Computed values

Crystal; Space group; Functional; K_0 [GPa]; expt.
Gd2CF2; P-3m1, trigonal; r²SCAN; 119; -
khatyrkite (copper dialuminide); -; OFR2; 110; bulk modulus = 117 GPa (powder, equation of state fit)
CdHg5S4Te2; P3m1; Stillinger-Weber (force field); 55; -
intermetallic Ca3Au4Sn; R-3m, rhombohedral; r²SCAN; 62; -
intermetallic ScHf3Pt4; Pm, monoclinic; r²SCAN; 172; -
V2RuB2; Cmmm; r²SCAN; 293; -
MgPb2HgTe4 (magnesium lead mercury telluride); Pm, monoclinic; PET-OMat-S (machine-learned potential); 24; -
Cu2ZnSnSe4; I-42m; r²SCAN; 64; -
intermetallic BaRhAl9; P63/mmc, hexagonal; r²SCAN; 76; -
NaSnN (sodium tin nitride); P63mc, hexagonal; r2SCAN+rVV10; 60; -
ordered Sc0.125Ga0.875N; Cm, monoclinic; r²SCAN; 187; -
CaPb2S3 (calcium lead sulfide); P-3m1, trigonal; GGA-PBEsol; 61; -